Simulation summary

| compound | symmetry | case | theory | computed band gap [eV] | expt. |
|---|---|---|---|---|---|
| AuGe13Si17P | Pm | - | hybrid DFT (HSE06) | 0.00 | - |
| NaGe3P3 | Pmc21 | - | hybrid DFT (HSE06) | 1.80 | optical gap = 2.06 eV (at an unstated temperature, by diffuse reflectance) |
| CdSbAt | P2_1/m | - | hybrid DFT (HSE06) | 0.73 | - |
| VRu2Zn | P4/mmm | -1.5% uniaxial deformation along [110], cell otherwise fixed | hybrid DFT (HSE06) | 0.00 | - |